Calculated properties

formula; symmetry; functional; result; observed
SrSn₃S₄; No. 6; r2SCAN+rVV10 and r2SCAN; "Raman shift Δν̃ of the most intense peak 177 cm-1; area percentage of the strongest Raman peak 31; absolute Raman scattering efficiency of the strongest line 22000 ×10⁻⁹ per cm per sr; Raman scattering efficiency dS/dΩ summed over all modes 70000 ×10⁻⁹ per cm per sr; orientationally averaged clamped-ion permittivity 10.96"; -
BaLa₂ZnO₅; No. 140; r²SCAN; mean atomic volume 15.3 A^3/atom; volume 15.38 Å³/atom (diffraction)
Sr₄N₂ICl; No. 166; r2SCAN+rVV10; "principal EFG component V_zz at the N site 1.11 ×10²¹ V/m²; quadrupole asymmetry parameter for nitrogen 0.00; magnitude of C_Q(N) 0.550 MHz; maximum nitrogen nuclear quadrupole resonance (NQR) frequency 0.412 MHz; principal EFG component V_zz at the I site 19.7 ×10²¹ V/m²; quadrupole asymmetry parameter for iodine 0.00"; -
PdUCl₆; No. 12; r2SCAN+rVV10; largest on-site spin moment (sphere-integrated) 1.21 μB; -